Computed values

| crystal | symmetry | system | experiment | theory | average volume per atom [Å³ per atom] |
|---|---|---|---|---|---|
| Cs7Ni2Cl11 | C2/m, #12 | - | - | r2SCAN+U | 33 |
| CsCl-type ScAg | - | - | volume 19.86 Å³/atom (diffraction) | LDA | 19 |
| CoNbO4 | C2/m, #12 | - | volume 11.76 Å³/atom (diffraction) | r2SCAN+rVV10 | 12 |
| hcp Re | P63/mmc | -1.2% biaxial strain in the (0001) plane | unstrained Re (P63/mmc): volume 14.71 Å³/atom (diffraction) | r²SCAN | 14 |
| NaZnP | P63/mmc, #194 | - | - | HSE | 20 |
| RbNbO3 | Pm-3m | - | RbNbO3 (P-1): volume 17.24 Å³/atom (diffraction) | HSE | 13 |
| insoluble anhydrite (CaSO4) | - | - | volume 12.73 Å³/atom (diffraction) | r²SCAN | 13 |
| vacancy-ordered double perovskite Cs2HfBr6 | Fm-3m, #225 | - | - | r2SCAN+rVV10 | 35 |